First-principles data

With r2SCAN+U, we obtain for Sr3CoRuO6 (C2/c) (at 300 K) a 3rd-order/2nd-order force ratio in percent for thermal displacements with classical statistics of 16, a percent 4-phonon contribution to τ⁻¹ of heat-carrying phonons of 11 and a tunnelling contribution as a percentage of thermal conductivity of 15.

Calculations on Ti6NiIn (Pm-3) (at 1.5 GPa) with PET-OMat-S (machine-learned potential) yield an atomic volume of 16.3 A^3/atom.

With r2SCAN+rVV10, we obtain for V2GaC(0001) [P63/mmc]/YPO4(110) [I41/amd] a shortest interfacial contact distance of 2.11 Å and an interface dipole potential step ΔV of 1.25 eV.

With DFT-PBEsol, we obtain for PtPd3Ni4 (I4/mmm) (-1.5% biaxial strain in the (001) plane) a strain along the (001) plane normal of 2.020 %.

Calculations on TiBiS2 (P-6m2) with DFT-PBEsol yield an atomic volume of 21.0 A^3/atom.

With DFT-r2SCAN, we obtain for CuZn3O3 (Pm) a calculated density of 6.14 g/cm3, a formation energy with respect to competing phases of 52 meV atom⁻¹, an E_coh of 3.76 eV/atom and a density of states at the Fermi level of 0.05 per eV per atom.

Calculations on AgAu4Zn2Al (R-3m) with DFT-r2SCAN yield a CIELAB lightness L* of 87, an a* coordinate in CIELAB color space of 3, a CIE b* of -3 and a C* of 4.

As measured, KAuS (Cmcm) has a volume of 26.89 Å³/atom (diffraction). With DFT-r2SCAN, we obtain for KAuS (Cmcm) an atomic volume of 27.6 A^3/atom.

Calculations on an Al monovacancy in orthorhombic silver aluminium oxide with DFT-HSE06 yield an acceptor ionization energy (0/−) of 1.07 eV, an E_CBM - E(0/−) of 1.32 eV, an E(−/2−) - E_VBM of 1.65 eV and an E_CBM - E(−/2−) of 0.74 eV.

With r2SCAN+U, we obtain for Ra4AcMn3O12 (R-3m) a Ra 6d partial density of states at the Fermi level per eV per Ra atom of 0.040, a Mn 3d partial density of states at the Fermi level per eV per Mn atom of 0.54, an Ac 6d partial density of states at the Fermi level per eV per Ac atom of 0.053, an Ac 5f partial density of states at the Fermi level per eV per Ac atom of 0.082 and an O 2p partial density of states at the Fermi level per eV per O atom of 0.60.

Calculations on holes in cubic antiperovskite Rb3OBr with r2SCAN+SOC (remark: The undoped crystal's own electrons and holes change the coefficient by 10 μV/K or more up to 10¹⁸ per cm³ at 600 K and up to 10¹⁹ at 900 K, and the second set's often at heavier doping and lower temperature too. Those values, of which some even have their sign reversed, hang on the gap, and on giving electrons and holes the same relaxation time. r2SCAN usually makes a gap too narrow. HSE06 gives these bands a gap of 1.61 eV) yield a S at carrier concentration 1e+18 cm⁻³ and T = 600 K of 803 uV/K, a S at carrier concentration 1e+19 cm⁻³ and T = 600 K of 616 uV/K, a S at carrier concentration 1e+20 cm⁻³ and T = 600 K of 418 uV/K and a S at carrier concentration 1e+21 cm⁻³ and T = 600 K of 225 uV/K.

Calculations on NiSe2Cl (C2/m) with r2SCAN+rVV10 yield a layer thickness d (between outermost atomic centres) of 4.72 Å, a centre-to-centre layer separation in the crystal of 6.06 Å and a closest atomic contact between neighboring layers of 3.29 Å.

Calculations on Sc2Rh2Zn15 (R-3m) with DFT-r2SCAN yield an unscreened intraband plasma energy of 3.43 eV, a lowest bare plasma energy over all polarisations of 3.13 eV, a lowest volume plasmon energy E_p of 13.31 eV, a Q_LSP (−ε′/ε″) at 633 nm of 0.55, an opaque-surface solar absorptance α_sol of 32 % and a T_lum (film thickness 10 nm) of 28 %.

With DFT-HSE06, we obtain for RbK2OsO4 (I-4m2) a largest sphere-integrated Os moment magnitude of 0.34 Bohr magnetons and a largest sphere-integrated O moment magnitude of 0.22 Bohr magnetons.

Calculations on Na3LaCe2Se6 (C2/m) with r2SCAN+rVV10 yield an electron mass in a direction 3° away from the perpendicular to the b–c plane of 6.6 mₑ, an electron m* at 3° relative to the c axis of 6.9 mₑ and an electron effective mass along the b axis of 7.3 mₑ.

With DFT-HSE06, we obtain for the C–Ca complex (C_O–Ca_Ga) in beta-gallium sesquioxide (remark: the host may rearrange around C_O–Ca_Ga(+3); C_O–Ca_Ga(+3) may not be converged; shallow levels aren't counted) a most positive stable net charge of 3 e.